La2Rh4Sn3Bi (space group P-4m2) by r2SCAN → bulk elastic modulus 115 GPa
orthorhombic Ag₂GeTe₂Se (space group Cmc2₁, no. 36) by r²SCAN+rVV10 → bulk elastic modulus 48 GPa
trigonal Ba-La-Cu-Sn compound BaLaCu₂Sn₂ (space group P3̄m1, no. 164) by MACE-MPA-0 (machine-learned potential) → bulk elastic modulus 44 GPa
rhombohedral Ge₂Se₃ (space group R3̄m, no. 166) by r²SCAN+rVV10 → bulk elastic modulus 40 GPa
Zn2In2S5 (space group P63mc) by r²SCAN+rVV10 → bulk elastic modulus 63 GPa
tetragonal Mo-Pd-Ga compound MoPd₆Ga (space group P4/mmm, no. 123) by r2SCAN → bulk elastic modulus 194 GPa
triclinic TiCa₁₆Si₇O₃₂ (space group P1, no. 1) by r2SCAN → bulk elastic modulus 107 GPa
Co2ZnGa2 (space group P4/mbm) by r2SCAN → bulk elastic modulus 145 GPa
RhPtIn4 (space group P4/mmm) by r2SCAN → bulk elastic modulus 107 GPa
tetragonal platinum tin antimonide (Pt₅SnSb) (space group P4/mmm, no. 123) by r2SCAN → bulk elastic modulus 195 GPa
Zr8HfTiGa2 (space group I4/mmm) by PET-OMAD-S (machine-learned potential) → bulk elastic modulus 90 GPa
tetragonal strontium calcium indium nitride (Sr₂Ca₂In₂N) (space group I4₁/amd, no. 141) by r2SCAN → bulk elastic modulus 42 GPa
cubic MgSO₄ (space group F4̄3m, no. 216) by r2SCAN → bulk elastic modulus 68 GPa [experiment: MgSO4 (Cmcm): bulk modulus = 64.11 GPa (neutron powder diffraction to 6.4 GPa at room temperature)]
KLaGeS4 (space group P21) by r²SCAN+rVV10 → bulk elastic modulus 25 GPa
tetragonal Sc-Ti-Al compound ScTiAl₂ (space group P4/mmm, no. 123) by r2SCAN → bulk elastic modulus 91 GPa
monoclinic Ca-Ni-In compound CaNi₂In₂ (space group C2/m, no. 12) by PET-OMat-S (machine-learned potential) → bulk elastic modulus 65 GPa
orthorhombic Y-Co-In compound Y₂Co₂In (space group Cmmm, no. 65) by r2SCAN → bulk elastic modulus 76 GPa
tetragonal Ca-Fe-Al compound CaFe₄Al₈ (space group I4/mmm, no. 139) by r2SCAN → bulk elastic modulus 102 GPa
monoclinic CrSO₄·3H₂O (space group Cc, no. 9) by r²SCAN+U → bulk elastic modulus 42 GPa
hexagonal yttrium tungsten telluride (Y₆WTe₂) (space group P6̄2m, no. 189) by r²SCAN+rVV10 → bulk elastic modulus 60 GPa
MgAl2O4 spinel (space group Fd-3m) by PBE0 → bulk elastic modulus 202 GPa [experiment: bulk modulus = 197.9 GPa (cubic)]
triclinic Mn₂MgCuBa₂F₁₄ (space group P1̄, no. 2) by r²SCAN+U → bulk elastic modulus 57 GPa
tetragonal Ru-Ir-Cu-Al compound Ru₂IrCuAl₂ (space group P4/mmm, no. 123) by BEEF-vdW → bulk elastic modulus 204 GPa
trigonal ZrSiC₂ (space group P3m1, no. 156) by PBEsol → bulk elastic modulus 165 GPa